DFT results

When Li3Rh2S6U (C2/m, No. 12) is calculated with DFT (r2SCAN), the E_above_hull is 33 meV per atom, the atomisation energy per atom is 4.47 eV atom⁻¹, the ρ$_{calc}$ is 5.33 g/cc and the spin-orbit-corrected formation energy per atom is -1.231 eV atom⁻¹.
We ran hybrid DFT (HSE06) on As segregated at the SiO$_{2}$/Si(111) interface on the Si site, graded interface model (1.95×10¹⁴ cm⁻²) (remark: a nearly equal site gives another shift; includes band bending; an idealized interface; this method failed its lab check) and found that its upward shift of the SiO$_{2}$ band edges relative to silicon caused by the dopant is -0.76 eV.
We ran DFT (r2SCAN) on hexagonal ZnNi$_{3}$Si$_{2}$ (P6/mmm, hexagonal) and found that its ε$_{1}$ at 633 nm is -10 and its imaginary part of the dielectric constant at a wavelength of 633 nm is 22.
We ran DFT (r2SCAN) on Ta5FeRu4 (P4/mmm) and found that its position of the reflectivity dip is 630 nm and its reflectivity at the dip is 51 %.
When orthorhombic Ir$_{2}$CoMo (Amm2, orthorhombic) is calculated with DFT (r2SCAN), the elastic constant C$_{44}$ is 185 GPa, the elastic constant C$_{55}$ is 140 GPa and the elastic constant C$_{66}$ is 134 GPa.
We ran DFT (r2SCAN) on cubic Mn$_{4}$GeAs$_{3}$ (Pm$\bar{3}$m, cubic) and found that its volume per atom is 17.6 Å³/atom.
When rhombohedral CuAgF$_{6}$ (R$\bar{3}$, rhombohedral) (biaxially strained by +1.2% in the (11$\bar{2}$0) plane) is calculated with DFT-PBEsol, the min. optical phonon freq. at Γ (imag. as negative) is 78.87 1/cm.
We ran DFT (r2SCAN) on orthorhombic VCa$_{5}$N$_{5}$ (Pbcm, orthorhombic) and found that its average phonon frequency of the Ca atoms is 219 1/cm, its average phonon frequency of the V atoms is 385 1/cm and its average phonon frequency of the N atoms is 434 1/cm.
We ran DFT (r2SCAN) on tetragonal SnCd$_{2}$Sc (P4/mmm, tetragonal) and found that its density of states at the Fermi level with spin-orbit coupling is 0.32 per eV per atom.
When Ba3(BO3)2 (R-3c) is calculated with DFT (r2SCAN), the average Bader volume of Ba is 24.4 Å³, the average Bader volume of B is 1.7 Å³ and the average Bader volume of O is 16.7 Å³.
When monoclinic In$_{4}$IBrCl$_{2}$ (P2/m, monoclinic) is calculated with r2SCAN+rVV10, the energy offset between the first and second valence bands is 0.13 eV.
We ran DFT (r2SCAN) on orthorhombic Ir$_{2}$Y$_{3}$Si$_{2}$ (Pbcm, orthorhombic) and found that its yttrium 4d occupation number per atom is 2.0, its yttrium 4d band centre (filled states only, Fermi level at zero) is -2.56 eV, its iridium 5d occupation number per atom is 8.1, its iridium 5d band centre (filled states only, Fermi level at zero) is -3.20 eV, its silicon 3p occupation number per atom is 3.0 and its silicon 3p band centre (filled states only, Fermi level at zero) is -3.29 eV.
We ran DFT (r2SCAN) on tetragonal Rh$_{4}$Mn$_{3}$Sb (I4/mmm, tetragonal) and found that its mean net atomic charge of Mn from Bader analysis is 0.84 e, its mean net atomic charge of Rh from Bader analysis is -0.76 e and its mean net atomic charge of Sb from Bader analysis is 0.51 e.
We ran PET-OMAD-S+D3(BJ) (machine-learned potential) on trigonal Sn$_{3}$Ti$_{2}$S$_{7}$Se$_{3}$ (P3m1, trigonal) (+1.5% strain along the [11$\bar{2}$0] axis, no transverse cell relaxation) (remark: without LO-TO splitting) and found that its highest Γ-point phonon frequency is 362 1/cm.
When the BeO (11$\bar{2}$0)/SrMg$_{2}$Bi$_{2}$ (10$\bar{1}$1) heterojunction is calculated with r2SCAN+rVV10 with HSE06 band edges, the E$_{v}$(BeO) - E$_{v}$(SrMg$_{2}$Bi$_{2}$) is -5.84 eV and the E$_{c}$(BeO) - E$_{c}$(SrMg$_{2}$Bi$_{2}$) is 3.19 eV.
When chalcostibite CuSbS$_{2}$ is calculated with hybrid DFT (HSE06), the E$_{form}$ is -0.31 eV atom⁻¹. Experiment gives it a formation enthalpy of -126.9 kJ/mol (powder, 298 K, EMF with a Cu+ solid electrolyte).